{"formula": "BaSiBi", "sg": "P1", "xc": "r2SCAN", "calculated density [g cm⁻³]": 5.49, "formation energy with respect to competing phases [meV per atom]": 175, "cohesive energy Ec [eV per atom]": 3.55, "DOS at the Fermi level [per eV per atom]": 0.13}
{"formula": "LaIr2B2", "sg": "Fddd", "case": "pH: 7", "xc": "a Pourbaix diagram (r2SCAN, with tabulated energies of ions and oxides)", "thermodynamic driving force for aqueous decomposition at pH 7 and a potential of 0 V [eV per atom]": 1.61, "dissolved plus gaseous atom fraction on an O- and H-free basis (pH = 7, E = 0 V) [%]": 60, "PBR based on oxygen-containing solid products (pH 7, 0 V)": 0.0}